DFT results

compound	symmetry	case	experiment	method	remark	calculated bandgap [eV]
LiHf2N3	C2/m	-	-	HSE06	-	1.5
ScCuSn	F-43m	-	-	HSE06	-	0.0
CsCu2ICl2	P21/m	-	-	HSE06	-	3.6
Cu2GaS2Br	I-4m2	-	-	HSE06	-	1.7
ordered AlAs0.5Sb0.5	P-4m2	+2.4% [001] uniaxial strain	-	GW (G₀W₀@PBE)	-	1.3
CsLaSe2	R-3m	-	-	DD-r2SCANH with spin-orbit coupling	-	3.4
K2Li2(SeO3)(SeO4)	Pc	-	-	evGW0	-	7.6
Tl3TaO4	I-43m	-	-	r²SCAN	-	2.8
K2BaO2	I-42d	-	-	HSE06	-	3.0
double perovskite Cs2NaScF6	-	-	-	r2SCAN0	-	10.8
BaPbW2O8	I-4	-	-	rSCAN	-	4.0
lead titanate	P4mm	biaxially strained by +2.25% in the (001) plane, cell otherwise fixed	-	GGA-PBE	doubtful: it relaxed to a cell whose proportions differ from the given one's by over 8%	2.0
MgO	Fm-3m	+1.12% shear strain between [001] and [110]	unstrained MgO (Fm-3m): band gap 7.8 eV	HSE06@PBE	-	6.4
Li7Mg4Cu7Sb2	P-3m1	-	-	r²SCAN	-	0.0
KCuTe	P4/nmm	-	-	HSE06	-	1.8
NaMo3Te3	P63/m	-	-	HSE06	-	0.0
LiBiSe2	I41/amd	-	-	HSE06	-	0.8
Ti2V2Mo5C9	P-6m2	-	-	HSE06	-	0.0
strontium hafnate	Imma	-	SrHfO3 (cubic perovskite, Pm-3m): band gap 6.1 eV	HSE06	-	5.6
K3Co2O3(PO4)	P1	-	-	GGA-PBE	-	0.2
ordered ZrBr0.5Cl0.5	R3m	-	-	HSE06	-	0.0
barium indium tantalate	Fm-3m	-	-	DD-r2SCANH with spin-orbit coupling	-	6.8
BN	F-43m	at 6 GPa	BN (cubic (zincblende), F-43m) at ambient pressure: band gap 6.0 eV (indirect)	RPBE	-	4.6
FeGe4P4	P1	-	-	HSE06	-	1.7